[r2SCAN] Hf2TiN2 (space group Pnma, orthorhombic): cell volume per atom = 13 Å³ per atom
[r2SCAN+U] perovskite RbVF3: cell volume per atom = 15 Å³ per atom [measured: volume 14.63 Å³/atom (diffraction)]